Experimental results

Experiments find that K2Cd2(SO4)3 (langbeinite type, P213, Z = 4, 443.5 K, average unit cell parameter, high-temperature phase) has a volume of the unit cell of 1080 Å³. Experiments find that BaH8O5 (Pnma, Z = 4, diffraction) has a volume of the unit cell of 520 Å³. Experiments find that CdIn2Te4 (I-4, Z = 2, diffraction) has a volume of the unit cell of 478 Å³. Experiment gives C7H9BrIN (P-1, Z = 2, 120 K, diffraction) a volume of the unit cell of 463 Å³. Experiment gives ScB2 (P6/mmm, 3 atoms per cell, 298 K) a volume of the unit cell of 30 Å³. Experiments find that DyGa (Cmcm, 8 atoms per cell) has a volume of the unit cell of 190 Å³. Experiments find that SrTiO3 (Pm-3m, Z = 1, powder X-ray diffraction) has a volume of the unit cell of 60 Å³. Experiments find that ErAl2 (Cu2Mg type, Fd-3m, 24 atoms per cell) has a volume of the unit cell of 474 Å³. Experiment gives Ar (hcp, P63/mmc, 2 atoms per cell, below -189.40 C) a volume of the unit cell of 75 Å³. Experiments find that BaSi3SnO9 (P-6c2, 28 atoms per cell, diffraction) has a volume of the unit cell of 386 Å³. Experiments find that FeAg3(CN)6 (P-31m, Z = 1, 295 K, powder X-ray diffraction) has a volume of the unit cell of 310 Å³. Experiment gives BiSe (Fm-3m, 8 atoms per cell, diffraction) a volume of the unit cell of 215 Å³. Experiments find that Ru2MnSn (Fm-3m, Z = 4, 15 K, neutron powder diffraction) has a volume of the unit cell of 238 Å³. Experiment gives Ca2SiO4 (α_HP, I4/mmm, 14 atoms per cell) a volume of the unit cell of 148 Å³. Experiments find that Lu2CCl2 (R-3m, hexagonal axes, 15 atoms per cell, X-ray diffraction) has a volume of the unit cell of 305 Å³. Experiments find that Mn4Si7 (Nowotny chimney ladder, tetragonal, P-4c2, 44 atoms per cell) has a volume of the unit cell of 532 Å³. Experiments find that PuS (Fm-3m, 8 atoms per cell, 300 K) has a volume of the unit cell of 170 Å³. Experiments find that ZnNi10P3 (P-3m1, 42 atoms per cell, diffraction) has a volume of the unit cell of 476 Å³. Experiments find that RbYO2 (α-NaFeO2 type, R-3m, hexagonal axes, Z = 3) has a volume of the unit cell of 204 Å³. Experiments find that LiIn (B32, Fd-3m, Z = 8) has a volume of the unit cell of 314 Å³. Experiments find that C2H2OBr (Pbca, 48 atoms per cell, 298 K, diffraction) has a volume of the unit cell of 664 Å³. Experiment gives FeS2 (C2 (pyrite type), Pa-3, Z = 4, diffraction) a volume of the unit cell of 159 Å³. Experiments find that VRu (Pm-3m, 2 atoms per cell, diffraction) has a volume of the unit cell of 27 Å³. Experiments find that NdOF (rhombohedral, R-3m, Z = 6, hexagonal axes) has a volume of the unit cell of 267 Å³.